[Boltzmann equation in r2SCAN] Sn3Ge (I-42d, #122), temperature: 300: mean width of the phonons, as a share of their frequency, at 300 K by the Boltzmann equation in r2SCAN = 0.73 %, share of the lattice thermal conductivity that is tunnelling between modes at 300 K by the Boltzmann equation in r2SCAN = 0.96 %
[r2SCAN+D3(BJ)] zirconium(II) iodide (P-3m1, #164): density = 6.134 g/cm³, mean distance to the nearest neighbour = 2.951 Å, lattice constant a = 3.772 Å, lattice constant c = 7.581 Å, shortest distance from Zr to another atom = 2.951 Å
[r2SCAN meta-GGA] Co substituting for Ni at the NiSi(001)/Si(001) interface, 1.12·10¹⁴ at./cm² (remark: the contact is strongly strained; an idealized interface; this method failed its lab check): segregation energy (from the interior of NiSi) = 0.06 eV
[r2SCAN+rVV10 and r2SCAN] orthorhombic SiS2 (Ibam): electron Frohlich coupling = 0.697, electron polaron binding = 48 meV, electron polaron mass = 1.0 m_e, hole Frohlich coupling = 0.915, hole polaron binding = 62 meV, hole polaron mass = 2.0 m_e
[HSE06 hybrid DFT] β-gallium sesquioxide, interstitial As atom (As_i) (remark: further charges may be stable): emission width at 300 K (hole capture at charge 0) = 0.70 eV
[r2SCAN+rVV10] BiMoO3 (P21/c): density = 8.09 g/cm³, energy above competing phases = 58 meV/atom, cohesive energy = 5.14 eV/atom, states at Fermi level = 0.30 per eV per atom
[r2SCAN meta-GGA] Ba5Ho8Zn4O21 (I4/m, #87): isochoric specific heat at 298 K = 0.308 J/(g K)
[r2SCAN meta-GGA] Na2SrIrO4 (I-4m2, #119): field gradient Vzz (Sr) = -1.69 ×10²¹ V/m², field gradient's asymmetry (Sr) = 0.03, quadrupole coupling size (Sr) = 12.5 MHz, highest NQR line (Sr) = 2.08 MHz, field gradient Vzz (O) = -5.99 ×10²¹ V/m²
[DFT-LDA] diamond (carbon): volume = 5.5 Å³ per atom [experiment: volume = 5.67 Å³/atom (293 K, diffraction)]
[r2SCAN+rVV10] Pa-3 SrN2O6(100) on P42/nmc ZrO2(001): work of separation = 0.65 J/m², shortest distance across = 2.42 Å, interface dipole = 0.11 eV
[r2SCAN meta-GGA] Gd3ScO(100) surface (Pm-3m, #221), GdSc termination above Gd2O: work function = 3.01 eV
[r2SCAN meta-GGA] Sc2Zn3In3 (P-6m2): mean Bader basin volume (Sc) = 12.4 Å³, mean Bader basin volume (Zn) = 19.4 Å³, mean Bader basin volume (In) = 24.3 Å³
[r2SCAN meta-GGA] CuGaSiSe4 (I-4): band gap at 300 K in r2SCAN = 1.65 eV
[r2SCAN meta-GGA] MgAu2Al2 (Pmmn): permittivity at 633 nm (ε1) = -6.2, permittivity at 633 nm (ε2) = 19
[r2SCAN meta-GGA] Ba4In2O (I41/amd, #141) (remark: metallic, and in good metals electrons carry most of the heat): bulk over shear modulus = 1.82, longitudinal sound speed = 3.14 km/s, transverse sound speed = 1.77 km/s, mean sound speed = 1.97 km/s, Debye temperature = 182 K, minimum lattice thermal conductivity = 0.36 W/(m K)
[r2SCAN meta-GGA] Ti6GaN (R-3): mean Bader charge (Ti) = 0.61 e, mean Bader charge (Ga) = -1.58 e, mean Bader charge (N) = -2.05 e
[r2SCAN meta-GGA] BiScIrO6 (P-31c, #163): sizes of spin moments (with spin-orbit coupling, Ir) = 0.93 μB, sizes of spin moments (with spin-orbit coupling, O) = 0.14 μB
[r2SCAN+rVV10] Sn(OH)Br (R3m, #160): net magnetic moment = 0.00 μB per atom
[HSEsol] La4O3 (I4/mmm, #139), +1% (001) biaxial strain: density of states within about 0.2 eV of the Fermi level = 0.514 states/eV per atom
[r2SCAN+rVV10] AgScP2S6 (P-31c): electrons per atom (filled shells, Ag 4d) = 9.9, band centre from the valence band top (filled shells, Ag 4d) = -2.77 eV, electrons per atom (filled shells, Sc 3d) = 1.6, electrons per atom (filled shells, P 3p) = 2.9, electrons per atom (filled shells, S 3p) = 4.6, band centre from the valence band top (filled shells, S 3p) = -2.79 eV
[r2SCAN meta-GGA] Fe2AlGe (P4/mmm, #123): field gradient Vzz (Ge) = 2.23 ×10²¹ V/m², field gradient's asymmetry (Ge) = 0.00, quadrupole coupling size (Ge) = 10.6 MHz, highest NQR line (Ge) = 1.76 MHz
[r2SCAN meta-GGA] ZrPt2Zn (Fm-3m, #225): states at Fermi level with spin-orbit coupling = 0.46 per eV per atom, cohesive energy with spin-orbit coupling = 5.21 eV/atom
[r2SCAN+rVV10] LiMgSeI (R3m): hole mass (in the ab plane) = 1.2 m_e, hole mass (along c) = 2.4 m_e
[r2SCAN+rVV10] Y5SiSe5 (C2/m, #12): formation energy = -1.98 eV per atom
[r2SCAN+U] tavorite lithium iron phosphate hydroxide, temperature: 600 K: frequency below which heat is carried (50%) = 78 cm-1, frequency below which heat is carried (90%) = 189 cm-1
[r2SCAN+U] LaMnF7 (P21/c, #14): bulk modulus = 43 GPa
[r2SCAN+U] CoHfF6 (R-3): nearest neighbours (Hf–F) = 2.00 Å, nearest neighbours (Co–F) = 2.03 Å
[r2SCAN+rVV10] LiBiSnTe3 (P3m1, #156): mean electron effective mass = 0.24 electron masses
[r2SCAN+U] Ba3MnSb2O6 (P-3m1, #164), temperature: 300 K: frequency below which heat is carried in 100 nm grains (50%) = 55 cm-1, frequency below which heat is carried in 100 nm grains (90%) = 161 cm-1
[r2SCAN meta-GGA] Ti6Ni7Zn16 (Fm-3m, #225): shear modulus = 53.5 GPa, Young's modulus = 142 GPa, Poisson ratio = 0.33, density = 7.36 g/cm³, hydrostatic bulk modulus = 136 GPa, universal anisotropy index = 1.3
[r2SCAN+rVV10] Tl4TeSe (P21/m, #11): nearest neighbours (Tl–Se) = 3.02 Å, nearest neighbours (Tl–Te) = 3.15 Å
[r2SCAN meta-GGA] DyZnPO (R-3m, #166): elastic constant (C11) = 209 GPa, elastic constant (C12) = 78.7 GPa, elastic constant (C13) = 57.7 GPa, elastic constant (C33) = 199 GPa, elastic constant (C44) = 56.6 GPa, elastic constant (C14) = -4.6 GPa